Calculated properties

Task: estimate the r2SCAN+rVV10 result for BiGeTe3 [C2/m] (T = 300 K).
Answer: median speed (heat carriers along the worst direction) 0.77 km/s and median lifetime (heat carriers along the worst direction) 13 ps

Q: What does r2SCAN+SOC give for GaPtYSr [Amm2] (with the lattice vectors of CaYPtGa)?
A: The theoretical band gap is 0.00 eV.

Q: What does PBEsol give for Lu5ScTaO12 [P1]?
A: The transverse speed of sound in a polycrystal is 2.797 km/s and the elastic Debye temperature is 402.9 K.

Task: estimate the HSE06 result for Y4Te7 [P-42m].
Answer: theoretical band gap with spin-orbit coupling 0.00 eV

Task: estimate the HSE06+D3 result for arsenic dioxide (AsO2) [C2/m].
Answer: mean distance from the O site to its first shell of neighbours 1.624 Å

Q: What does r2SCAN give for TiLaSbO6 [P2/m]?
A: The bulk modulus is 140 GPa.

Q: What does r2SCAN give for ZnNa3Rb3F8 [R-3m]?
A: The energy above hull is 77 meV/atom, the cohesive energy is 3.75 eV/atom and the density is 3.56 g/cm³.

Q: What does PBEsol give for InNbO4 [I-4m2]?
A: The lowest optical phonon at the zone centre (negative if imaginary) is 73.88 cm⁻¹, the mean lattice thermal conductivity at 300 K is 4.025 W/(m K), the lattice thermal conductivity across the c axis at 300 K is 5.313 W/(m K), the lattice thermal conductivity along the c axis at 300 K is 1.450 W/(m K) and the mean lattice thermal conductivity at 300 K with a single isotope of each element is 4.026 W/(m K).

Task: estimate the r2SCAN+rVV10 result for rhombohedral MoS2(0001)/tetragonal AlInAs2(112) [zincblende (110)].
Answer: work of separation 0.25 J/m², shortest distance across 3.31 Å and interface dipole 0.13 eV

Task: estimate the r2SCAN result for ordered Hf0.5Zr1.5Zn [P4mm].
Answer: lowest optical phonon at the zone centre (negative if imaginary) 78.11 cm⁻¹

Task: estimate the HSE06 + SOC result for MgSiAsP [Cc].
Answer: undoped conductivity over relaxation time (best conducting, 900 K) 4.5e-05 ×10¹⁸ per Ω m s, undoped conductivity over relaxation time (second, 900 K) 4.4e-05 ×10¹⁸ per Ω m s and undoped conductivity over relaxation time (third, 900 K) 4.3e-05 ×10¹⁸ per Ω m s

Q: What does r2SCAN give for Zn4AgLa5 [P4/mmm]?
A: The net moment is 0.02 μB/atom.

Task: estimate the r2SCAN+rVV10 result for the (112) surface plane of BiAc2O2 [Cmce].
Answer: surface energy 0.93 J/m2

Q: What does r2SCAN+rVV10 give for IrCaSrSi [R3m]?
A: The colour CIELAB (L*) is 76, the colour CIELAB (a*) is -11, the colour CIELAB (b*) is 5 and the colour CIELAB (C*) is 12.

Experiment gives MgWO4 (P2/c) a linear thermal expansion coefficient of 8.26 10⁻⁶/K (along b, 303 to 873 K, high-temperature powder XRD).
Q: What does r2SCAN+U, quasi-harmonic to first order give for wolframite-type MgWO4 [P2/c]?
A: The mean linear thermal expansion at 300 K by r2SCAN+U is 7.5 10⁻⁶/K, the mean linear thermal expansion from 300 to 1000 K by r2SCAN+U is 9.1 10⁻⁶/K, the mean Grüneisen parameter at 300 K by r2SCAN+U is 1.20 and the thermal pressure coefficient at 300 K by r2SCAN+U is 3.27 MPa/K.

Task: estimate the r2SCAN result for In3AuSr [I4mm].
Answer: electron phonon coupling lambda 0.44, three lowest branches share of lambda 39 %, superconducting temperature 0.29 K, superconducting temperature anisotropic 0.30 K, superconducting temperature by McMillan's formula 0.35 K and superconducting temperature by Allen and Dynes formula 0.35 K